Laboratory data

| formula | conventional cell volume [Å³], experimental |
|---|---|
| NbC (Fm-3m, Z = 4) | 89.08 |
| VS (B8, P63/mmc, 4 atoms per cell) | 56.33 |
| Al2CdS4 (Fd-3m, Z = 8, powder, experimental value quoted from ICSD 43025) | 1074 |
| C6HNCl6 (Pbcm, Z = 4, 293 K, diffraction) | 1035 |
| Li3Nd2B3O9 (P21/c, 68 atoms per cell, diffraction) | 699.4 |
| Ag2BiO3 (Pnn2, 24 atoms per cell, diffraction) | 362.3 |
| C12H12Br2Cl2CuN2 (P-1, Z = 1, 111 K, diffraction) | 384.5 |
| GeS2 (Fdd2, Z = 24, diffraction) | 1787 |
| MnC5ClO5 (Pnma, 48 atoms per cell, diffraction) | 791 |
| Fe3BO5 (high-temperature orthorhombic ludwigite, Pbam, Z = 4, single crystal, 320 K, single-crystal x-ray diffraction) | 358.5 |